Computed values

| compound | symmetry | system | experiment | method | result |
|---|---|---|---|---|---|
| Al10Co2Y | Cmcm, orthorhombic | (110) slab, outermost layer half a layer of Al, subsurface 2 Al | - | r²SCAN | avg. surface energy γ_s 1.45 J/m2; average of the principal surface stresses (mean of both faces, tension positive) 2.2 N/m |
| beta′-NiLiPO4 | - | - | NiLiPO4 (Pnma): bulk modulus = 94 GPa (powder, synchrotron XRD in a diamond anvil cell to 39.7 GPa) | r2SCAN+U | K_0 134 GPa |